[r2SCAN+U+rVV10] Rb4MnBr6 (R-3c): magnetization M = 0.00 μB/atom
[MS2] Rh (Fm-3m): G_iso = 175 GPa, isotropic Young's modulus = 439 GPa, polycrystalline Poisson's ratio ν = 0.254, elastic constant C11 = 474 GPa, elastic constant C12 = 208 GPa, elastic constant C13 = 208 GPa [observed: shear modulus = 149 GPa, Young's modulus = 379 GPa (293 K, low reliability), Poisson's ratio = 0.26 (fcc, 293 K), C11 = 412.6 GPa (single crystal, 300 K), C12 = 194 GPa (single crystal)]
[DFT-r2SCAN] La2Pd2GeP (P-6m2): CIELAB lightness L* = 69, a* = 6, color parameter b* = 2, CIELAB chroma = 6
[r2SCAN+rVV10] In2TeS4 (I4/m): pressure dependence ∂νi/∂P of the highest-frequency vibration = 5.1 cm-1/GPa, Grüneisen parameter of the highest-frequency mode = 0.36, min. Grüneisen γ (modes ≥ 50 cm-1) = -0.6, bulk modulus (K) = 25 GPa
[DFT-HSE06] Sc2HfAlC (P4/mmm): volume = 17.9 Å³ per atom
[DFT-r2SCAN] Ba6PtS5 (C2/m), P_S center (site 3 of 3), 1 out of 15: unit cell dimension a = 7.898 angstrom, b = 13.66 angstrom, c = 7.844 angstrom, average distance from the dopant site to its 6 nearest neighbors = 3.267 angstrom, per-atom volume change ΔV/V0 = 0.544 %
[DFT-HSE06] amorphous Nb2O5, Sb on Nb's site (remark: this method missed its lab check; a learned potential made the glass): site-to-site standard deviation of the vertical transition level (-1 → 0) relative to the valence band maximum = 0.31 eV, site-to-site standard deviation of the vertical transition level (-1 → -2) relative to the valence band maximum = 0.24 eV, site-to-site standard deviation of the vertical transition level (-2 → -1) relative to the valence band maximum = 0.32 eV
[DFT-HSE06] Cu2GaAlSe2S2(110) slab (C2), outermost layer Se, subsurface Al, from the bulk band edges: surface electron affinity χ = 3.68 eV
[DFT-r2SCAN] HfCu6Zn5 (Cmmm): enthalpy of formation = -0.09 eV per atom
[DFT-r2SCAN] SrPdZn2Ge (Imm2): resistivity × MFP, worst axis = 18.2 ×10⁻¹⁶ Ω m²
[r2SCAN+U] RbGaUCl6 (P-31c): magnetisation μ0M = 0.072 T
[DFT-r2SCAN] ScZrGe (P-62m) (remark: With all its spins parallel, the crystal lies 23 meV per spin above this order in r2SCAN, which is far more than in the model. So its spins don't follow the model, and none of these values can be relied on): Curie-Weiss temperature θCW = 232 K